{"compound": "TaSbO₄", "space_group": "#15", "method": "DFT-HSE06", "calculated least direct gap [eV]": 3.65, "lab value": "TaSbO4 (Pna21): band gap 3.7 eV (powder, diffuse reflectance)"}
{"compound": "AcSn₂Br₇", "space_group": "#11", "method": "DFT-HSE06", "calculated least direct gap [eV]": 3.04}
{"compound": "NaSbF₆", "space_group": "#225", "system": "2.5 GPa", "method": "DFT-PBE", "calculated band gap [eV]": 5.41}
{"compound": "Cs₄Mo₃Re₂O₁₈", "space_group": "#15", "method": "DFT-r2SCAN", "electronic permittivity": 2.73, "lowest optical vibration at Γ [cm⁻¹]": 20, "highest vibration at Γ, with the longitudinal shift [cm⁻¹]": 1000}
{"compound": "TaRu₃B", "space_group": "#221", "method": "DFT-r2SCAN", "net moment [μB per atom]": 0.00}
{"compound": "Au5Cd8O2", "space_group": "I4/mmm", "method": "DFT-r2SCAN", "volume [Å³ per atom]": 17.7}
{"compound": "GaAs–AlAs mixed crystal with 25% AlAs and Cd impurities at a density of 10^18.55 cm⁻³ (growth conditions: 400 °C, anion share 0.5)", "method": "r2SCAN", "remark": "in holes, at the solubility limit", "log10 of the doping limit per cm³": 17.84}
{"compound": "CuAg₃Br₄", "space_group": "#221", "method": "DFT-PBEsol", "remark": "doubtful: the cell and its end members may not have kept one structure", "energy of mixing from AgBr and CuBr in the Fm-3m structure [meV/atom]": 30.66}